Compound & Space group & System & Theory & Remark & Volume [Å3/atom] & experiment \\
\hline
Ti$_2$CoZn & P4/mmm & - & r2SCAN & - & 14.4 & - \\
Hf3Ti3Fe4Ni2 & I4/mmm & - & PET-OMat-S (machine-learned potential) & - & 14.4 & - \\
V$_2$Ni$_2$In & P4/mbm & - & r2SCAN & - & 13.9 & - \\
Ba$_2$PuO$_6$ & C2/m & - & r2SCAN & - & 17.6 & - \\
CaLaInSn & Pmmm & - & r2SCAN & - & 29.5 & - \\
gamma-Sr$_2$GeSe$_4$ & - & - & r2SCAN & - & 29.4 & volume 28.70 Å³/atom (diffraction) \\
Fe$_3$PtAl$_4$ & Pmmm & - & r2SCAN & - & 13.1 & - \\
Sr$_6$AsP$_2$At$_3$ & C2/m & +1% uniaxial strain along [100] & r2SCAN & - & 36.7 & - \\
TiNbCN & P2$_1$/m & - & OFR2 & - & 10.3 & - \\
CrAs & P63/mmc & - & r2SCAN & - & 16.7 & CrAs (Pnma): volume 15.57 Å³/atom (diffraction) \\
Cs$_2$MnCl$_5$ & I4mm & - & r²SCAN+U+rVV10 & - & 32.6 & - \\
1T-PtS2 & P-3m1 & - & PBE+D3 & - & 17.3 & volume 18.26 Å³/atom (diffraction) \\
Mn2GeSe4 & Cmmm & - & PBEsol & not the ground state & 20.0 & Mn2GeSe4 (Pnma): volume 23.35 Å³/atom (diffraction) \\
PuMnRuSi$_2$ & I$\bar{4}$m2 & - & r2SCAN & - & 16.6 & - \\
fluorite-type LaH$_2$ & Fm$\bar{3}$m & - & vdW-DF-cx & - & 14.7 & volume 15.00 Å³/atom (diffraction) \\
In2Ga4NP4As & P1 & - & PET-OMAD-S+D3(BJ) (machine-learned potential) & - & 19.8 & - \\
FePd$_6$Au & C2/m & - & r2SCAN & - & 15.0 & - \\
Cu$_2$InAlSe$_4$ & C2 & - & PBEsol & - & 22.7 & - \\
CaMoN2 & P63/mmc & - & PBEsol & - & 11.0 & - \\
Ru2ZrGa & P4/mmm & - & r2SCAN & - & 15.4 & - \\
RbCrTeO$_6$ & P312 & at 5 GPa & r2SCAN & - & 14.3 & - \\
KAg5Cl8 & P-1 & - & r²SCAN+rVV10 & - & 23.4 & - \\
V$_4$WRu & Cmmm & -2% biaxial strain in the (001) plane & r2SCAN & - & 13.3 & - \\
RuI$_2$Br & Ama2 & - & r²SCAN+rVV10 & - & 31.0 & - \\